DFT results

compound, space group, case, theory, remark, result, measured
monoclinic InB3P4, "Cm, No. 8", -, MACE-MPA-0 (machine-learned potential), -, lowest optical-branch frequency at the BZ center (negative for an imaginary mode) 85.64 cm⁻¹, -
tetragonal TmCo4B4, "P4_2/nmc, No. 137", -, r²SCAN, -, Fermi-level DOS projected onto Tm 5d orbitals (per eV per Tm atom) 0.26; Fermi-level DOS projected onto Co 3d orbitals (per eV per Co atom) 0.51; Fermi-level DOS projected onto B 2p orbitals (per eV per B atom) 0.15, -
monoclinic AgSnO(AsO4), "C2/c, No. 15", "O 1s level, reference: IrO2, in space group 136", r²SCAN, -, binding energy below the valence band edge 530.05 eV; core-level shift 0.05 eV; initial-state term of the binding energy shift ΔEB -1.71 eV; final-state part of the XPS binding energy shift 1.76 eV, -
Ca2Au6Sb, -, "(10-10) thin film, about 11 Å thick (on the ordered crystal's own axes), with Pt for the outermost Au", HSE06, -, electron work function 4.03 eV, -
rhombohedral Ti3ON, "R-3, No. 148", (10-17) surface, r²SCAN, -, electron work function 3.40 eV, -
trigonal HgZn3S3Te, "P3m1, No. 156", "(11-20) surface, 4.0 Å film", EV93, -, "calculated direct gap Eg,dir 2.547 eV", -
tetragonal WGaAl2, "I4/mmm, No. 139", -, MACE-MPA-0 (machine-learned potential), -, atomic volume 14.3 Å3/atom, -
tetragonal Ti6ZnSn, "P4/mmm, No. 123", -1% uniaxial strain along [001], PBEsol, -, atomic volume 16.4 Å3/atom, -
rhombohedral MoBr3, "R-3c, No. 167", -, HSE06+D3, -, formation energy -0.67 eV per atom, MoBr3 (phase not stated): formation enthalpy -284 kJ/mol (298 K)
tetragonal LiCuO, "I4/mmm, No. 139", oxygen-site carbon (CO), r²SCAN with HSE06 band edges, -, transition level ε(0/1−) measured from the VBM 1.28 eV; transition level ε(0/1−) measured down from the CBM 1.01 eV, -
Hg(IO3)2, P21, -, r²SCAN+rVV10, -, stiffness coefficient c46 1.1 GPa, -
monoclinic HfO2, "P2_1/c, No. 14", lanthanum-sulfur pair (LaHf–SO), r²SCAN, the host may rearrange around La_Hf–S_O(+3); a level of La_Hf–S_O may be missing, metastable transition level ε(4+/3+) measured from the VBM -0.13 eV; metastable transition level ε(3+/2+) measured from the VBM 1.31 eV, -
cubic SrP, "Fm-3m, No. 225", -, PBEsol, -, atomic volume 28.6 Å3/atom, SrP (P-62m): volume 28.14 Å³/atom (diffraction)
hexagonal NbN(10-11)/orthorhombic AlGaN2(010) [wurtzite (10-10)] interface, -, -, r²SCAN+rVV10, -, shortest interfacial contact distance 2.17 Å; interface dipole potential step ΔV -0.570 eV, -
tetragonal Rh4Ni2AlIn5, "I4/mmm, No. 139", -, PBEsol, -, atomic volume 15.3 Å3/atom, -
Fm-3m YSb(100) on P63mc GaN(10-10), -, -, r²SCAN+rVV10, -, shortest interfacial contact distance 2.14 Å; interface dipole potential step ΔV -0.67 eV, -
alpha-B2O3, -, -, r²SCAN0, -, net magnetization 0.00 μB/atom, -
Cu2Au12Zn5, C2/m, -, r²SCAN, -, dNN(Cu–Au) 2.58 Å; dNN(Au–Zn) 2.60 Å, -
cubic CaLaMgSn, "F-43m, No. 216", -, r²SCAN, -, dNN(Ca–Mg) 3.37 Å; dNN(Ca–Sn) 3.37 Å; dNN(La–Mg) 3.37 Å, -
cubic Mg16S15Br, "I-43m, No. 217", (110) surface, PBEsol, -, surface formation energy 0.57 J/m^2, -
RbY(SeO3)2, Pnma, -, HSE06, -, calculated direct gap Eg^dir 5.78 eV; calculated Eg (with SOC) 5.73 eV, -
tetragonal RuIr2Ga4, "I4/mmm, No. 139", -, r²SCAN, -, stiffness coefficient c11 299 GPa; stiffness coefficient c12 145 GPa; stiffness coefficient c13 149 GPa; stiffness coefficient c33 291 GPa; stiffness coefficient c44 92.5 GPa; stiffness coefficient c66 95.8 GPa, -
monoclinic GaGe2Si4As, "C2/m, No. 12", temperature: 300, "Boltzmann equation in PET-MAD, on a structure that the potential relaxed and DFT didn't", without scattering by electrons, "mean lattice thermal conductivity κL at 300 K (BTE, machine learning potential) 52.20 W m-1 K-1; κL along the highest-κL direction (BTE, MLIP, 300 K) 56.51 W m-1 K-1; lattice contribution to the thermal conductivity at 300 K, minimized over direction (Boltzmann equation, ML interatomic potential) 45.07 W m-1 K-1; lattice thermal conductivity anisotropy ratio κ_max/κ_min at 300 K (BTE, machine-learned potential) 1.25; direction-averaged LTC in the isotopically pure limit at 300 K (MLP-based phonon BTE) 56.22 W m-1 K-1; κph(300 K) along a from Boltzmann transport with a machine-learned force field 56.46 W m-1 K-1", -
monoclinic V5Se2S2, "C2/m, No. 12", "neutral vanadium vacancy (Vac(V)) (next to 2 S, 2 Se and 8 V), 27-atom cell, from the pure elements", r²SCAN, -, E_f 1.71 eV, -